Simulation summary

compound & space group & system & theory & volume [Å³/atom] & measured \\
\hline
LaRh3B2 & P6/mmm, #191 & - & DFT-r2SCAN & 13.6 & volume = 13.63 Å³/atom (diffraction) \\
MoCu4 & I4/m, #87 & - & DFT-r2SCAN & 12.4 & - \\
InNiSn & P42/mmc, #131 & - & DFT-HSE06 & 19.7 & - \\
Zr2GaN & P63/mmc, #194 & - & DFT-r2SCAN & 16.1 & - \\
Ba2Ga6SiGe & Amm2 & 1 + 1 superlattice & PET-MAD-S 1.6 (machine-learned potential) & 22.2 & - \\
ScHf5 & P-62m, #189 & - & DFT-r2SCAN & 22.4 & - \\
kesterite-type Cu2ZnSiS4 & - & - & DFT-PBEsol & 17.6 & Cu2ZnSiS4 (Pmn21): volume = 18.26 Å³/atom (296 K, diffraction) \\
Ba2InO4 & I4/mmm, #139 & - & DFT (LDA) & 16.4 & - \\
Ir3Te & P4/nmm & - & DFT-r2SCAN & 19.8 & - \\
MgHg2BeZn2S6 & Cm, #8 & - & DFT-PBEsol & 20.6 & - \\
Li2CuNpSe4 & P2/m, #10 & - & DFT-r2SCAN & 21.1 & - \\
C9H13N5O5 & P21, #4 & - & r2SCAN+rVV10 & 8.7 & - \\